LDA run on In2Ga3PAs4 (Imm2), (100) surface, 8.2 Å film finished: surface electron affinity (EA) = 4.08 eV
HSE06 run on VNb2TaO8 (Imm2), (010) surface, 6.8 Å film (remark: not the ground state; doubtful) finished: surface electron affinity (EA) = 3.69 eV
rev-vdW-DF2 run on AuBaSbSe3(010) slab (P2_1/m), 4.1 Å thick film finished: surface electron affinity (EA) = 4.60 eV
HSE06 run on K2CdPb (Cmcm), (001) surface, ending in Cd over K2Pb, from the bulk band edges finished: surface electron affinity (EA) = 3.01 eV
HSE06 run on CuLaOSe(001) slab (P4/nmm), terminated by half a plane of Cu over Se, from the bulk band edges finished: surface electron affinity (EA) = 2.90 eV
r²SCAN run on CuGaTeS (I212121), (110) surface, ending in CuGaTe2 over CuGaS2, from the bulk band edges finished: surface electron affinity (EA) = 4.30 eV
r²SCAN run on apatite-type O24P6SSr10(0001) slab, terminated by Sr over 3 O, from the bulk band edges finished: surface electron affinity (EA) = 0.15 eV
HSE06 run on Al4O8Si(010) slab (C2/m), terminated by Al4O8Si over Al4O8Si, from the bulk band edges finished: surface electron affinity (EA) = 0.83 eV
r²SCAN run on podlesnoite (BaC2Ca2F2O6), (110) surface, terminated by half a plane of Ba over 2 O, from the bulk band edges finished: surface electron affinity (EA) = -0.02 eV
HSE06 run on K4O12SrU3(100) slab (Im-3m), terminated by O over SrU3O8, from the bulk band edges finished: surface electron affinity (EA) = 2.40 eV
r²SCAN run on LiSe2TlZn(010) slab (C2/m), 8.3 Å thick film finished: surface electron affinity (EA) = 2.81 eV
BEEF-vdW run on ordered Cd0.5Zn0.5S(010) slab (Cm), 9.8 Å thick film finished: surface electron affinity (EA) = 4.31 eV
r²SCAN run on IrSiSe (P21/c), (001) surface, ending in Se over Si, from the bulk band edges finished: surface electron affinity (EA) = 4.32 eV
HSE06 run on LaCoN3 (P-1), (100) surface, 8.1 Å film finished: surface electron affinity (EA) = 1.80 eV
r²SCAN run on CrN2Sc(11-26) slab (R-3m), terminated by N over ScCr, from the bulk band edges finished: surface electron affinity (EA) = 2.84 eV
HISS run on OZn(11-20) slab (R3m), 9.7 Å thick film finished: surface electron affinity (EA) = 3.75 eV; vs lab value: OZn (P63mc): surface electron affinity 4.38 eV ((11-20) face)
HSE06 run on powellite (CaMoO4), (101) surface, terminated by CaO over O, from the bulk band edges finished: surface electron affinity (EA) = 2.22 eV
r2SCAN+U run on CoF6MgZn(10-10) slab (P-31c), terminated by ZnF2 (out of ZnCoF4) over CoF2 (out of ZnCoF4) and Mg2F4, from the bulk band edges finished: surface electron affinity (EA) = 2.68 eV
r²SCAN run on As3GaIn3P(010) slab (Cm), 8.4 Å thick film finished: surface electron affinity (EA) = 3.87 eV
r²SCAN run on Ho3N4OP(100) slab (I4/mcm), terminated by Ho over 2 N, from the bulk band edges (remark: The ionisation energy lies outside the usual range, so it may be wrong; 4f levels left out) finished: surface electron affinity (EA) = -0.67 eV
HSE06 run on CuF11NaZr2(001) slab (P-1), terminated by half a plane of Na over F, from the bulk band edges finished: surface electron affinity (EA) = 4.31 eV
HSE06 run on C10H14N2O8P2Zn2(20-1) slab (P2_1/c), terminated by H (out of C2H) over O (out of CH2O2), H (out of HNO), P (out of CP), HO (out of ZnCH3O), ZnCH2 (out of ZnCH3O), C (out of CP), NO (out of HNO), CH2O (out of CH2O2), C2H, 2 C (out of C2H) and CH2O2, from the bulk band edges finished: surface electron affinity (EA) = 3.49 eV
HSE06 run on Cs4O3Pb(100) slab (P2_1), terminated by Cs over Cs and O, from the bulk band edges finished: surface electron affinity (EA) = -0.72 eV
r²SCAN run on CaV2O6 (C2/m), (111) surface, ending in O over O and O, from the bulk band edges finished: surface electron affinity (EA) = 4.77 eV
LDA run on Hg2Te3Zn(11-20) slab (P3m1), 9.0 Å thick film finished: surface electron affinity (EA) = 4.40 eV
HISS run on BaBeHP(11-20) slab (P3m1), 17.9 Å thick film finished: surface electron affinity (EA) = 1.87 eV
r²SCAN run on 1T-PtSe2 (P-3m1), sheet, 1 layer finished: surface electron affinity (EA) = 4.42 eV
HSE06 run on Bi2OS2(100) slab (Cmc2_1), terminated by Bi2OS2 over Bi2OS2, from the bulk band edges finished: surface electron affinity (EA) = 3.16 eV
HSE06 run on Co3O6Y(10-1) slab (C2/m), terminated by 3 O over YCo3, from the bulk band edges finished: surface electron affinity (EA) = 2.41 eV
r²SCAN run on La(CN2)F (Cmcm), (010) surface, ending in F over La, 2 N and 2 C, from the bulk band edges finished: surface electron affinity (EA) = 3.15 eV
HSE06 run on Ba4SbTe2Cl (I4/mmm), (100) surface, 13.7 Å film finished: surface electron affinity (EA) = 2.26 eV
GGA-PBEsol run on Cl6Cs2Pb(10-10) slab (P-3m1), 18.9 Å thick film finished: surface electron affinity (EA) = 5.00 eV